Simulation summary

diamond cubic Si by GGA-PBE → computed VBM–CBM gap 0.6 eV; vs measured: band gap 1.1 eV (diamond cubic)